* BAl₂AsSb₂ [I4̄m2]: DFT (PBEsol) average volume per atom 23.2 Å3/atom
* matlockite-type SrBrF [P4/nmm]: r2SCAN+rVV10 average volume per atom 21.5 Å3/atom
* tetragonal KHF₂: DFT (PBEsol) average volume per atom 13.3 Å3/atom [experiment: volume = 13.68 Å³/atom (diffraction)]
* TiTaVC2 [R3m]: DFT (PBEsol) average volume per atom 11.3 Å3/atom
* Cu₂AgGe [Fm3̄m]: PET-OMat-S (machine-learned potential) average volume per atom 14.6 Å3/atom
* wurtzite ZnO, [0001] axis strained uniaxially by -1%: PBEsol+D3 average volume per atom 11.6 Å3/atom [experiment: unstrained ZnO (P63mc): volume = 11.90 Å³/atom (293 K, diffraction)]
* bcc W: AM05 average volume per atom 15.7 Å3/atom [experiment: volume = 15.85 Å³/atom (diffraction)]
* Bi₃LaLi₄ [P4/mmm]: DFT (PBE) average volume per atom 25.3 Å3/atom
* AlScSr₂O₅ [Ima2]: r2SCAN+rVV10 average volume per atom 13.6 Å3/atom
* BrCl₃ [P2₁]: HSE06+D3 average volume per atom 27.5 Å3/atom
* NbAcO₄ [P2/c]: DFT (r2SCAN) average volume per atom 14.8 Å3/atom
* Ba2NiFeO6 [R-3m]: PBE+U average volume per atom 13.2 Å3/atom
* L12 Ir₃Pa: DFT (PBEsol) average volume per atom 16.4 Å3/atom [experiment: volume = 16.57 Å³/atom (diffraction)]
* CaCN₂ [R3̄m], under an applied pressure of 20 GPa: PET-OMAD-S (machine-learned potential) average volume per atom 11.7 Å3/atom [experiment: CaCN2 (R-3m) at ambient pressure: volume = 14.54 Å³/atom (diffraction)]
* 3R-CaSi2 [R-3m]: PET-OMat-S (machine-learned potential) average volume per atom 22.6 Å3/atom [experiment: CaSi2 (P-3m1): volume = 22.25 Å³/atom (diffraction)]
* Sn₂Li [I4₁/amd]: DFT (r2SCAN) average volume per atom 23.5 Å3/atom
* InPo [Fm-3m]: r2SCAN+rVV10 average volume per atom 32.1 Å3/atom
* face-centered cubic Zr: DFT (PBEsol) average volume per atom 22.2 Å3/atom [experiment: Zr (Im-3m): volume = 23.72 Å³/atom (diffraction)]
* ZrCl₃ [P6̄2m]: r2SCAN+rVV10 average volume per atom 26.4 Å3/atom [experiment: ZrCl3 (C2/m): volume = 40.84 Å³/atom (diffraction)]
* Cu2PdWTe4 [P-42m], no spin: DFT (r2SCAN) average volume per atom 27.1 Å3/atom
* ZrHfC₂ [C2/m]: PET-OMAD-S (machine-learned potential) average volume per atom 12.5 Å3/atom
* TaSr₂N₃ [Cmc2₁]: DFT (r2SCAN) average volume per atom 18.8 Å3/atom [experiment: TaSr2N3 (C2/c): volume = 17.68 Å³/atom (diffraction)]
* SnPdBr₆ [R3]: rev-vdW-DF2 average volume per atom 30.4 Å3/atom
* antifluorite Li₂Se, (001) plane strained biaxially by +1.5%: SevenNet-0 (machine-learned potential) average volume per atom 19.0 Å3/atom [experiment: unstrained Li2Se (Fm-3m): volume = 18.05 Å³/atom (diffraction)]
* H₃AsO₄ [P1], nonmagnetic calculation: r2SCAN+rVV10 average volume per atom 9.1 Å3/atom
* PtTa [P4/mmm]: r2SCAN+rVV10 average volume per atom 16.0 Å3/atom
* Na₃ZnO₅P [P2₁/c]: DFT (r2SCAN) average volume per atom 13.0 Å3/atom
* HoTa4C5 [I4/m]: DFT (r2SCAN) average volume per atom 11.8 Å3/atom
* CrCaNaO₃ [Fddd]: r2SCAN+U average volume per atom 11.1 Å3/atom
* Os2Be [I4/mmm]: DFT (PBE) average volume per atom 12.1 Å3/atom
* TaO [Pm3̄m]: DFT (LDA) average volume per atom 12.0 Å3/atom [experiment: TaO (Fm-3m): volume = 10.81 Å³/atom (diffraction)]
* GaBAs2 [P-4m2], -2.4% biaxial strain in the (001) plane: DFT (PBEsol) average volume per atom 17.3 Å3/atom